DFT results

LiAc4Ti3O12 (lithium actinium titanium oxide) in P-1 | HSE06 | theoretical band gap with SOC: 1.65 eV
Cm3SbO7 in Cmcm | r2SCAN | theoretical band gap with SOC: 1.83 eV
Y5Au2 in C2/c | r2SCAN | theoretical band gap with SOC: 0.00 eV
Mg2NiIrGe2 (magnesium nickel iridium germanide) in Ibam | r2SCAN | theoretical band gap with SOC: 0.00 eV
LaScO3 (lanthanum scandium oxide) in R3c | HSE06 | theoretical band gap with SOC: 5.96 eV | energy relative to the most stable decomposition products: 23 meV/atom; vs observed: LaScO3 (Pnma): band gap = 6.0 eV (onset of optical conductivity)
As2Te1.889Se1.111 in C2/m, disordered solid solution | HSE06 | theoretical band gap with SOC: 0.77 eV | theoretical minimum direct band gap: 0.97 eV | theoretical band gap bowing parameter: 0.34 eV
Sr2CaRh4Sn3 intermetallic in P-4m2 | r2SCAN | theoretical band gap with SOC: 0.00 eV
Hf3Zn4Al2 in C2/m | r2SCAN | theoretical band gap with SOC: 0.00 eV